Computed values

Ag<sub>2</sub>PbO<sub>2</sub> (silver lead oxide) in C2/c / r²SCAN / calculated band gap 1.58 eV
Ag<sub>2</sub>MgSiS<sub>4</sub> in I-4 / HSE06 / calculated band gap 2.93 eV
AlIn3PAsSb2 in Amm2 / GGA-PBEsol / calculated band gap 0.00 eV
ThOS in P4/nmm / HSE06 / calculated band gap 2.05 eV [expt.: optical gap = 2.22 eV (at an unstated temperature, by optical absorption, on a single crystal)]